Calculated properties

Compound  Space group  Case  Theory  Remark  Volume [Å³/atom]  experimental value
Mg2Cd2STe3  Cm, No. 8  -2.4% biaxial strain in the (001) plane  DFT (r2SCAN)  -  30.9  -
C5H5ClIN  P21/m  -1.5% uniaxial strain along [001]  r2SCAN+D3(BJ)  -  13.9  unstrained C5H5ClIN (P21/m): volume = 14.63 Å³/atom (295 K, diffraction)
Hf3TiRh2  P4mm  -1.5% biaxial strain in the (001) plane  hybrid DFT (HSE06)  -  17.5  -
BeMg3Te4  Cm  -  DFT-PBEsol  doubtful: two programs disagree under PBEsol  30.2  -